Calculated properties

Ca3La [Pm-3m] by PBEsol -> volume per atom 39 Å3/atom
BN [F-43m] by TPSS -> volume per atom 6 Å3/atom; vs experiment: volume = 5.91 Å³/atom (diffraction)
NaTl2F3 [R3m, No. 160] by r²SCAN+rVV10 -> volume per atom 21 Å3/atom
chalcopyrite CuGaTe2 by LDA -> volume per atom 26 Å3/atom
Y2Ta6Ir3B8 [Immm], no spin by PBE -> volume per atom 13 Å3/atom
Ga4Te5S [P1, No. 1] by PBE -> volume per atom 32 Å3/atom
BaB2C6 [Fmm2, No. 42] by r2SCAN -> volume per atom 13 Å3/atom
Cs2Bi2Re2O11 [P3, No. 143] by r2SCAN -> volume per atom 22 Å3/atom
MnV3(OH)12 [Pc, No. 7] by r²SCAN+U+rVV10 -> volume per atom 8 Å3/atom
beta-brass (CuZn) [Pm-3m], -1% biaxial strain in the (111) plane by SevenNet-0 (machine-learned potential) -> volume per atom 13 Å3/atom; vs experiment: unstrained CuZn (Pm-3m): volume = 12.77 Å³/atom (diffraction)
Li3Co2O5 [C2] by r²SCAN+U -> volume per atom 8 Å3/atom
NaBaP [P-62m] by LAK -> volume per atom 29 Å3/atom; vs experiment: volume = 28.37 Å³/atom (diffraction)
LiMg7 [Im-3m, No. 229] by PBEsol -> volume per atom 22 Å3/atom
AgBeF3 [Cmc21] by r²SCAN+rVV10 -> volume per atom 12 Å3/atom
CuBC4N4 [P-43m, No. 215] by r²SCAN+rVV10 -> volume per atom 15 Å3/atom
zinc-blende GaAs by PBEsol -> volume per atom 23 Å3/atom; vs experiment: volume = 22.59 Å³/atom (diffraction)
ZnCrF7 [Imma, No. 74] by r²SCAN+U -> volume per atom 14 Å3/atom
ScGa2InN4 [Cmmm, No. 65] by PBEsol -> volume per atom 11 Å3/atom
TlBiO2 [P-4, No. 81] by r²SCAN+rVV10 -> volume per atom 19 Å3/atom
Ca5SnBr6 [C2/m, No. 12] by r²SCAN+rVV10 -> volume per atom 33 Å3/atom
rhombohedral GeTe by PBEsol -> volume per atom 26 Å3/atom; vs experiment: GeTe (Fm-3m): volume = 27.16 Å³/atom (diffraction)
NaReO4 [Cmcm] by r2SCAN -> volume per atom 16 Å3/atom
TiNbC2 [P4/mmm, No. 123] by PET-MAD-S 1.6 (machine-learned potential) -> volume per atom 11 Å3/atom
Bi2Hg3S2Cl8 [C2/m] by r²SCAN+rVV10 -> volume per atom 26 Å3/atom; vs experiment: volume = 26.40 Å³/atom (293 K, diffraction)
La3Te2S2 [I2_13, No. 199] by r²SCAN+rVV10 -> volume per atom 28 Å3/atom
AlB2N3 [Cmc2_1, No. 36] by r²SCAN+D3(BJ) -> volume per atom 7 Å3/atom
CsPO2F2 [I4_1md, No. 109] by r²SCAN+rVV10 -> volume per atom 18 Å3/atom; vs experiment: CsPO2F2 (Pnma): volume = 19.26 Å³/atom (diffraction)
SrGaGeH [P3m1, No. 156], +1% (0001) biaxial strain by LDA -> volume per atom 18 Å3/atom
LaIr2B2 [I4/mmm, No. 139] by PBEsol -> volume per atom 15 Å3/atom
KVO3 [Pma2] by r²SCAN+rVV10 -> volume per atom 16 Å3/atom; vs experiment: KVO3 (Pbcm): volume = 15.87 Å³/atom (diffraction)
GaSnB2 [R-3m, No. 166], pressurized to 7.5 GPa by PBE -> volume per atom 13 Å3/atom
wurtzite InN [P6_3mc, No. 186] by revPBE -> volume per atom 17 Å3/atom; vs experiment: volume = 15.39 Å³/atom (diffraction)